TbSF [P4/nmm, no. 129], F vacancy, defect formation energy minimized over growth conditions by r2SCAN with HSE06 band edges -> defect formation energy ΔH<sub>D</sub>,q (q = +1, E<sub>F</sub> = E<sub>V</sub>) -1.38 eV, defect formation energy ΔH<sub>D</sub>,q (q = 0, E<sub>F</sub> = E<sub>V</sub>) 0.78 eV
ScIn<sub>3</sub>S<sub>6</sub> [I4<sub>1</sub>/amd, no. 141] by r2SCAN meta-GGA -> density ρ 4.07 g cm⁻³, ΔE vs. competing phases 24 meV per atom, cohesive energy (E<sub>coh</sub>) 3.98 eV per atom
BiMg2VO6 [Pnma] by r2SCAN shifted to the HSE06 gap+SOC -> static refractive index n(0) 2.02, clamped-ion dielectric permittivity ε(∞) 4.09, refractive index at 589 nm 2.08, zero-frequency electronic birefringence Δn(0) 0.072, birefringence Δn at 589 nm 0.084, Abbe no. 24
BaCaYSbO6 [F-43m] by r2SCAN meta-GGA -> energy above hull (E<sub>hull</sub>) 105 meV per atom, cohesive energy (E<sub>coh</sub>) 5.63 eV per atom, density ρ 5.55 g cm⁻³, spin-orbit-corrected formation energy per atom -2.840 eV per atom
Sr<sub>3</sub>Sn<sub>2</sub>O<sub>7</sub> [Cmmm, no. 65] by MACE-MPA-0 (machine-learned potential) (remark: doubtful: it relaxed to a cell whose proportions differ from the given one's by over 8%) -> formation energy -2.34 eV per atom
Fe<sub>2</sub>WCSn [P4/mmm, no. 123], lattice parameters set to Fe<sub>2</sub>CrCSn values by HSE06 hybrid DFT -> elastic constant C<sub>13</sub> 30.36 GPa, elastic constant C<sub>33</sub> 368.6 GPa, elastic constant C<sub>44</sub> 74.65 GPa, largest on-site spin moment 2.687 μB, Hill-averaged Poisson ratio 0.220, longitudinal wave velocity of the polycrystalline aggregate 4.959 km/s
TiIrPtFe [Pmmm, no. 47] by DFT (PBEsol) (remark: without LO-TO splitting) -> ω<sub>max</sub>(Γ) 248 cm-1
MgNiP2O7 [P-1] by r2SCAN+U -> C<sub>11</sub> 256 GPa, C<sub>12</sub> 79.5 GPa, C<sub>13</sub> 47.4 GPa, C<sub>22</sub> 152 GPa, C<sub>23</sub> 25.1 GPa, C<sub>33</sub> 121 GPa
Sr2CuO2Br [R-3m] by r2SCAN meta-GGA -> F<sub>vib</sub>(50 K) 40 meV per atom, F<sub>vib</sub>(100 K) 36 meV per atom, F<sub>vib</sub>(200 K) 17 meV per atom, F<sub>vib</sub>(298 K) -12 meV per atom, F<sub>vib</sub>(600 K) -141 meV per atom, F<sub>vib</sub>(1000 K) -371 meV per atom
Ca<sub>7</sub>Cu<sub>17</sub>O<sub>24</sub> [Pm, no. 6] by HSE06 hybrid DFT -> calculated band gap 3.09 eV
Cr2Se3 [R-3c] by r2SCAN meta-GGA -> volume per atom 20.0 Å^3/atom [expt.: Cr2Se3 (R-3): volume 19.49 Å³/atom (diffraction)]
BaPdAl<sub>4</sub> [Pmma, no. 51] by r2SCAN meta-GGA -> position of the reflectivity dip 630 nm, R<sub>min</sub> at the reflectivity dip 53 %
1L antimonene supported on Cu<sub>3</sub>Au(111) by r2SCAN+rVV10 -> unrelaxed interfacial cleavage energy 1.16 J m⁻², interface distance d 2.41 angstrom, WF of the contact 4.85 eV, vacuum-level shift ΔE<sub>vac</sub> upon sheet adsorption -0.610 eV
CaPtAs [I4<sub>1</sub>md, no. 109] by r2SCAN meta-GGA (remark: metallic, and in good metals electrons carry most of the heat) -> Pugh ratio (K/G) 2.78, longitudinal sound velocity 4.17 km/s, S-wave velocity V<sub>S</sub> 2.05 km/s, average sound speed v<sub>avg</sub> 2.31 km/s, Debye temp. 248 K, minimum lattice thermal conductivity 0.60 W m-1 K-1 [expt.: CaPtAs (tetragonal noncentrosymmetric CaPtAs type, I41md): Debye temperature 237 K (ceramic, calorimetric, low-temperature specific heat)]
AgGaTeSe [Cc, no. 9], Ni at the Ga position by r2SCAN+rVV10 with HSE06 band edges -> trap level E<sub>t</sub> − E<sub>v</sub> (1-/0) 0.48 eV, trap depth E<sub>c</sub> − E<sub>t</sub> (1-/0) 0.81 eV
CaAg2GeSe4 [I222], electrons by r2SCAN+SOC (remark: The undoped crystal's own electrons and holes change the coefficient by 10 μV/K or more up to 10¹⁸ per cm³ at 300 K, up to 10¹⁹ at 600 K and up to 10²⁰ at 900 K, and the second set's often at heavier doping and lower temperature too. Those values hang on the gap, and on giving electrons and holes the same relaxation time. r2SCAN usually makes a gap too narrow. HSE06 gives these bands a gap of 0.63 eV) -> peak relaxation-time-normalized power factor at room temperature 8.8 ×10¹⁰ W/(m K² s), peak relaxation-time-normalized power factor at 600 K 23 ×10¹⁰ W/(m K² s), peak relaxation-time-normalized power factor at 900 K 35 ×10¹⁰ W/(m K² s)